Computed values

LiAsCl6 (space group R-3) by HSE06@PBE -> theoretical E_gap 2.46 eV
HgCdGeSe4 (space group I-4) by r2SCAN+rVV10 -> volumetric mass density 6.31 g/cm^3, E_coh per atom 2.84 eV per atom
ThCr2Si2-type ScCo2Si2 by r2SCAN+rVV10 -> volumetric mass density 5.47 g/cm^3, E_hull (compound itself excluded from the hull) -52 meV/atom, E_coh per atom 5.50 eV per atom, electronic density of states at the Fermi level N(E_F) 0.41 per eV per atom
La3Mn4O12 (space group I4/mmm) by DFT (r2SCAN) -> volumetric mass density 6.25 g/cm^3, E_coh per atom 5.85 eV per atom, electronic density of states at the Fermi level N(E_F) 0.07 per eV per atom
Ge2C (space group I41/amd) by DFT-PBEsol -> density of electronic states g(E) within roughly 0.2 eV on either side of the Fermi level 0.186 states/eV per atom, Voigt–Reuss–Hill shear modulus 52.10 GPa, aggregate Young's modulus Y (VRH) 136.3 GPa, elastic modulus C11 150.4 GPa, elastic modulus C12 116.6 GPa, elastic modulus C13 85.00 GPa
LiNiFeV2O8 (space group Cm) by r2SCAN+U -> volumetric mass density 4.01 g/cm^3, E_hull (compound itself excluded from the hull) 15 meV/atom
hexagonal zinc telluride (space group P63mc) by bond-order (force field) -> volume per atom 27.4 Å³ per atom; vs experiment: volume 27.59 Å³/atom (diffraction)
HfNbB2 (space group R-3m) by DFT (r2SCAN) -> min. optical phonon freq. at Γ (imag. as negative) 181.4 cm⁻¹